First-principles data

As measured, Zr5Ir3 (P6122) has a volume of 20.09 Å³/atom (diffraction). We ran r2SCAN on Zr5Ir3 (space group P6_3/mcm) and found that its volume is 19 Å³ per atom.
We ran r²SCAN+SOC on Rb2CaMgSb2 (space group P-4m2) and found that its valence spin splitting is 0.00 meV, its conduction spin splitting is 0.00 meV and its conduction spin splitting coefficient α is 0.08 eV Å.
We ran r2SCAN on Hf2GeN (space group P6_3/mmc) (remark: metallic, and in good metals electrons carry most of the heat) and found that its electronic thermal conductivity by Wiedemann Franz at 300 K is 38 W/(m K), its bulk over shear modulus is 2.03, its longitudinal sound speed is 4.97 km/s, its transverse sound speed is 2.71 km/s, its mean sound speed is 3.02 km/s, its Debye temperature is 363 K and its minimum lattice thermal conductivity is 0.94 W/(m K).
We ran r2SCAN on Fe2Pt (space group Immm) and found that its mean Bader charge (Fe) is 0.48 e and its mean Bader charge (Pt) is -0.96 e.
When C22H16N2O2 (space group P-1) is calculated with r²SCAN+rVV10, the energy above hull is 142 meV/atom, the cohesive energy is 5.42 eV/atom and the density is 1.54 g/cm³.
When Cu2GeS2Se (space group Imm2) (-0.5% biaxial strain in the (001) plane) is calculated with PBEsol (remark: without LO-TO splitting), the highest zone-center phonon is 380 cm⁻¹.
We ran HSE06+SOC on conduction electrons in BaCu2O4 (space group I4_1/a) (remark: The electrons are so heavy that they may hop rather than move in bands, which the calculation assumes) and found that its Seebeck coefficient at 300 K (doping 1e+18 per cm³) is -819 μV/K, its Seebeck coefficient at 300 K (doping 1e+19 per cm³) is -621 μV/K, its Seebeck coefficient at 300 K (doping 1e+20 per cm³) is -422 μV/K and its Seebeck coefficient at 300 K (doping 1e+21 per cm³) is -224 μV/K.
We ran HSE06+SOC on p-type conduction in Sr2HfS4 (space group Pbam) and found that its highest power factor over relaxation time (with a coefficient of at least 100 microvolt per K, 300 K) is 3.9 ×10¹⁰ W/(m K² s).
We ran r²SCAN with HSE06 band edges on La3In in contact with Ga2AsSb(110) (remark: this method failed its lab check) and found that its electron barrier is -0.10 eV and its hole barrier is 0.51 eV.
When Cd2Hg2ZnS5 (space group Imm2) is calculated with PET-OMat-S (machine-learned potential), the bulk modulus is 54 GPa.
We ran r2SCAN on Ta3Al2C (space group P4_132) and found that its resistivity rise at 300 K is 0.38 % per K, its resistivity at 77 K is 10 μΩ cm, its resistivity of 8nm wire along best of three axes at 300 K is 120 μΩ cm, its current weighted mean free path at 300 K is 5.6 nm, its Drude lifetime at 300 K is 14 fs and its electronic thermal conductivity by Wiedemann Franz at 300 K is 10 W/(m K).
When BaCaAg2As2 (space group P-3m1) is calculated with optB88-vdW, the lowest optical phonon at the zone centre (negative if imaginary) is 31.97 cm⁻¹.
We ran r²SCAN+SOC on alpha-ruthenium tetraphosphide (remark: The undoped crystal's own electrons and holes change the coefficient by 10 μV/K or more up to 10¹⁹ per cm³ at 900 K, and the second set's often at heavier doping and lower temperature too. Those values hang on the gap, and on giving electrons and holes the same relaxation time. r2SCAN usually makes a gap too narrow. HSE06 gives these bands a gap of 1.49 eV) and found that its undoped Seebeck coefficient with scattering by density of states (600 K) is 342 μV/K and its undoped Seebeck coefficient with scattering by density of states (900 K) is 206 μV/K.
We ran r²SCAN+U on MgMn2Si4O12 (space group C2) and found that its elastic constant (C11) is 235 GPa, its elastic constant (C12) is 97.6 GPa, its elastic constant (C13) is 82.7 GPa, its elastic constant (C22) is 213 GPa, its elastic constant (C23) is 81.3 GPa and its elastic constant (C33) is 274 GPa.
When a F vacancy in BaWTeO5F2 (space group P2_1/c) (at (0.42, 0.03, 0.6), Wyckoff 4e, for the growth condition that minimizes the defect's E_f) is calculated with r²SCAN with HSE06 band edges (remark: further charges may be stable), the formation energy with Fermi level in mid gap is 0.57 eV.
We ran PBEsol on Ni5Ge3 (space group C2/c) (wavelength: 250, thickness: 10) and found that its yellowness b* is 10, its chroma C* is 10, its share of sunlight that a flat surface absorbs is 42 %, its transmittance of daylight through a film 10 nm thick is 35 %, its width of the hyperbolic range of photon energy is 0.00 eV and its contrast of the reflectance between polarisations at 250 nm is 1 points.
We ran HSE06 on Sr4Al6PoO12 (space group I-43m) and found that its calculated least direct gap is 3.25 eV, its calculated band gap with spin-orbit coupling is 2.68 eV and its calculated least direct gap with spin-orbit coupling is 2.68 eV.
When Sc2CuAs (space group P21/m) is calculated with r2SCAN, the elastic constant (C11) is 186 GPa, the elastic constant (C12) is 60.3 GPa, the elastic constant (C13) is 66.7 GPa, the elastic constant (C22) is 178 GPa, the elastic constant (C23) is 71.8 GPa and the elastic constant (C33) is 140 GPa.
When MoMnSi (space group P-62m) is calculated with r2SCAN, the nearest neighbours (Mn–Si) is 2.35 Å and the nearest neighbours (Mo–Si) is 2.59 Å.
When ScHfB4 (space group P6/mmm) is calculated with r2SCAN, the resistivity rise at 300 K is 0.54 % per K, the resistivity at 77 K is 0.35 μΩ cm, the resistivity of 8nm wire along best of three axes at 300 K is 19 μΩ cm, the current weighted mean free path at 300 K is 18 nm, the Drude lifetime at 300 K is 22 fs and the electronic thermal conductivity by Wiedemann Franz at 300 K is 98 W/(m K).
When conduction electrons in PbPdF4 (space group I4/mcm) is calculated with r²SCAN+SOC (remark: The undoped crystal's own electrons and holes change the coefficient by 10 μV/K or more up to 10¹⁸ per cm³ at 900 K, and the second set's often at heavier doping and lower temperature too. Those values hang on the gap, and on giving electrons and holes the same relaxation time. r2SCAN usually makes a gap too narrow. HSE06 gives these bands a gap of 2.87 eV), the highest power factor over relaxation time (with a coefficient of at least 100 microvolt per K, 300 K) is 4.5 ×10¹⁰ W/(m K² s).
We ran r²SCAN+D3(BJ) on Zr3S3Se2Te (space group P3m1) and found that its lowest optical phonon at the zone centre (negative if imaginary) is 21.70 cm⁻¹.
When SrLa5P6 (space group C2/m) is calculated with r²SCAN+rVV10, the elastic constant (C11) is 115 GPa, the elastic constant (C12) is 44.2 GPa, the elastic constant (C13) is 54.5 GPa, the elastic constant (C22) is 116 GPa, the elastic constant (C23) is 54.2 GPa and the elastic constant (C33) is 104 GPa.
When BiSbAs2 (space group R3m) is calculated with r²SCAN+rVV10, the states at Fermi level with spin-orbit coupling is 0.16 per eV per atom.
We ran r²SCAN0 on Ti2Pd2GaSb (space group Ama2) (at a pressure of 2.5 GPa) and found that its calculated band gap is 1.6 eV.
We ran r²SCAN+U on Sr3Ca5Mn7FeO24 (space group Cm) and found that its states at the Fermi level is 0.039 per eV per atom.
We ran HSE06+SOC on conduction electrons in Y3Ga5TiO14 (space group P321) and found that its Seebeck coefficient at 300 K (doping 1e+18 per cm³) is -657 μV/K, its Seebeck coefficient at 300 K (doping 1e+19 per cm³) is -460 μV/K, its Seebeck coefficient at 300 K (doping 1e+20 per cm³) is -266 μV/K and its Seebeck coefficient at 300 K (doping 1e+21 per cm³) is -79 μV/K.
We ran r2SCAN on Fe5RhIr2 (space group I4/mmm) and found that its resistivity times mean free path along worst axis is 18.5 ×10⁻¹⁶ Ω m² and its spin polarisation of current is 77 %.
We ran r2SCAN on ZrTi2InC (space group P4/mmm) and found that its permittivity at 633 nm (ε1) is 17 and its permittivity at 633 nm (ε2) is 18.
We ran r2SCAN on Na3SbS2Se2 (space group Fmm2) and found that its static dielectric constant is 13.
When LaAg2Bi2 (space group Cmcm) is calculated with r²SCAN+rVV10, the states at the Fermi level is 0.26 per eV per atom.
When InSbO4 (tetragonal, P42/mnm) is measured, the density is 6.89 g/cm³ (calculated from lattice parameters). When indium antimonate (space group I4_1md) is calculated with r2SCAN, the shear modulus is 74.8 GPa, the Young's modulus is 198 GPa, the Poisson ratio is 0.32, the density is 6.78 g/cm³, the hydrostatic bulk modulus is 184 GPa and the universal anisotropy index is 4.1.